Computed values

Nb-doped WS2 (10^19.5 cm⁻³) grown at 1100 °C with an anion share of 0.85
functional: r2SCAN
log₁₀ of the free-hole density nh in cm⁻³: 18.99
supersaturation (μ − μ_sat): -0.921 eV

rhombohedral GaAlO3 (R3c, no. 161)
functional: AFQMC on the volume (against r2SCAN)
AFQMC volume correction: 0.8 %

C54 TiSi2 (Fddd, no. 70)
functional: r²SCAN
density ρ: 4.12 g/cm^3
signed distance to the hull of all other phases (positive above): 23 meV atom⁻¹
cohesive energy: 5.20 eV per atom
D(EF): 0.35 per eV per atom
expt.: density = 4.043 g/cm³

orthorhombic Y2Ru3Ge5 (Ibam, no. 72)
functional: r²SCAN
formation energy per atom: -0.68 eV per atom

triclinic Ge3TeF6 (P1, no. 1)
functional: r2SCAN+D4
density ρ: 4.28 g/cm^3

triclinic (C6H8O2)(Cl2) (P-1, no. 2)
functional: r2SCAN+D4
density ρ: 1.51 g/cm^3
signed distance to the hull of all other phases (positive above): 274 meV atom⁻¹

zinc-blende ZnO
functional: PET-OMat-S (machine-learned potential)
cell volume per atom: 12.4 Å³/atom
expt.: ZnO (P63mc): volume = 11.90 Å³/atom (298 K, diffraction)

hexagonal Eu2Ir2Br (P-6m2, no. 187)
functional: r²SCAN
density ρ: 9.56 g/cm^3
signed distance to the hull of all other phases (positive above): -36 meV atom⁻¹
cohesive energy: 5.10 eV per atom
D(EF): 0.66 per eV per atom